Calculated properties

formula & symmetry & case & method & remark & mean atomic volume [Å³/atom] & experiment \\
\hline
rhombohedral C2 Fe1 Nb1 & R$\bar{3}$m & - & r2SCAN & - & 10 & - \\
Zr5CuPb3 & P63/mcm & - & r2SCAN & - & 22 & - \\
Sn5SSe4 & C2/m & at 3 GPa & TM & - & 25 & - \\
monoclinic Cu1 La2 O1 P2 & C2/m & - & r2SCAN & - & 20 & - \\
tetragonal ordered Sn$_{0.1}$Ge$_{0.5}$Si$_{0.4}$ & I$\bar{4}$ & - & HSE06 & - & 23 & - \\
tetragonal Ga2 Ge2 Ta1 & I4/mmm & - & r2SCAN & - & 19 & - \\
monoclinic Bi1 K2 Ni3 O8 & P2$_1$/c & - & r2SCAN+U & - & 14 & - \\
rock-salt cadmium telluride & Fm$\bar{3}$m & - & rMS-RPBEl & - & 28 & CdTe (F-43m): volume = 34.01 Å³/atom (diffraction) \\
TaCo2B2 & I4/mmm & -2.25% biaxial strain in the (110) plane & PBEsol & - & 9 & - \\
Sn2TeSe4S2 & C2 & - & PET-OMat-S+D3(BJ) (machine-learned potential) & - & 25 & - \\
cubic Cl1 K3 O4 Te1 & P$\bar{4}$3m & - & HSE06 & - & 24 & - \\
monoclinic C$_3$H$_5$N$_5$O$_3$Zn & Cc & - & r2SCAN+rVV10 & - & 9 & volume = 9.62 Å³/atom (296 K, diffraction) \\
monoclinic Ca2 Sn2 Zn1 & C2/m & - & r2SCAN & - & 26 & - \\
monoclinic Ba2 Cu1 Mo1 O6 & C2/m & - & r2SCAN & - & 14 & - \\
rhombohedral Ag2 Ca4 Sn1 & R$\bar{3}$m & - & r2SCAN & - & 29 & - \\
β-bismuth ferrite & - & - & r2SCAN+U & - & 12 & BiFeO3 (R3c): volume = 12.47 Å³/atom (295 K, diffraction) \\
In2Ga2PAs3 & R3m & - & PBEsol & - & 25 & - \\
Rb2HgO2 & I4/mmm & -1% biaxial strain in the (110) plane & PET-OMat-S+D3(BJ) (machine-learned potential) & - & 24 & unstrained Rb2HgO2 (I4/mmm): volume = 24.20 Å³/atom (diffraction) \\
tetragonal Ag2 Bi1 Ga2 & P4/mbm & - & r2SCAN & - & 21 & - \\
Nb5VRu4 & C2/m & - & r2SCAN & - & 16 & - \\
tetragonal Al2 Lu1 Pd5 & I4/mmm & - & r2SCAN & - & 15 & - \\
Ti7Si & Im-3m & - & r2SCAN & - & 17 & - \\
orthorhombic Ag2 Mg1 W1 & Pmma & - & r2SCAN & - & 17 & - \\
tetragonal Eu1 N1 Rh1 Si1 & P4/nmm & - & r2SCAN & - & 16 & - \\
monoclinic Be2 Cd5 S8 Zn1 & C2 & - & SG4 & - & 21 & - \\
MgNi2Cu3 & P6/mmm & - & r2SCAN & - & 13 & - \\
orthorhombic Br1 Cl1 Ge1 & Pmn2$_1$ & - & r2SCAN+rVV10 & - & 29 & - \\
monoclinic Mg3 Mo1 N4 & C2/m & - & r2SCAN & - & 10 & - \\
Ru2Co3Ag & P4/mmm & - & r2SCAN-L & doubtful & 13 & - \\
trigonal Bi2 La3 Se1 & P$\bar{3}$m1 & - & PBEsol & - & 32 & - \\
orthorhombic In1 Si1 Y1 & Cmcm & - & r2SCAN & - & 23 & - \\
orthorhombic Ta11 W1 & Cmmm & - & PBEsol & - & 17 & - \\